HSEsol gives Nd10OSe14 (I41/acd) a formation energy per atom of -2.29 eV per atom. r2SCAN+U gives SrCrP2O7 (P21/c) a formation energy per atom of -2.75 eV per atom. r2SCAN+rVV10 gives La4AgTe2Se (P2/m) a formation energy per atom of -1.51 eV per atom. DFT (r2SCAN) predicts that Mg3Ta2O8 (R-3m) has a formation energy per atom of -2.99 eV per atom. r2SCAN+rVV10 gives BaAl2ZrO6 (R32) a formation energy per atom of -3.23 eV per atom. DFT (r2SCAN) gives Y8C3O2 (C2/m) a formation energy per atom of -1.27 eV per atom. DFT (r2SCAN) gives Fe15GaAl4 (P4/mmm) a formation energy per atom of -0.17 eV per atom. DFT (PBEsol) predicts that BaEr2CoO5 (Immm) has a formation energy per atom of -2.71 eV per atom. DFT (r2SCAN) predicts that Na2AuSb (Cmcm) has a formation energy per atom of -0.55 eV per atom. B3LYP gives ScNi2 (Fd-3m) a formation energy per atom of -0.52 eV per atom. As measured, it has a formation enthalpy of -129 kJ/mol (powder, direct synthesis calorimetry). DFT-LDA gives HfPdAgAl (F-43m) a formation energy per atom of -0.52 eV per atom. RPA@r2SCAN gives cobalt diboride (Pmmn) a formation energy per atom of 0.01 eV per atom. SevenNet-0 (machine-learned potential) predicts that Cd5Zn2Se7 (R3m) has a formation energy per atom of -0.64 eV per atom. RPA@r2SCAN gives BaPtSi3 (I4mm) a formation energy per atom of -0.60 eV per atom. r2SCAN+rVV10 predicts that Sn2TeSe3 (Pm) has a formation energy per atom of -0.35 eV per atom. LAK gives titanium dibromide (P-3m1) a formation energy per atom of -1.37 eV per atom. Experiment gives it a formation enthalpy of -402 kJ/mol, or -1.389 eV/atom (298.15 K). DFT (r2SCAN) gives LiLu2RuO6 (C2/m) (remark: doubtful: it includes the strain energy of another functional's geometry) a formation energy per atom of -2.65 eV per atom. DFT (PBEsol) predicts that Cs2KRbTe2 (P-4m2) has a formation energy per atom of -1.00 eV per atom. DFT (r2SCAN) gives RhPt3Zn (Cmcm) a formation energy per atom of -0.27 eV per atom. MS-PBEl gives HfMoCu (P4/nmm) a formation energy per atom of -0.17 eV per atom. DFT (r2SCAN) gives Heusler Ru2CrSn a formation energy per atom of -0.14 eV per atom. r2SCAN+rVV10 gives Bi2IrTe5 (C2/m) a formation energy per atom of -0.24 eV per atom. hybrid DFT (HSE06) predicts that TiIrGe (Pnma) has a formation energy per atom of -0.85 eV per atom. DFT (PBEsol) gives MgCd4Zn3S8 (P3m1) a formation energy per atom of -0.76 eV per atom.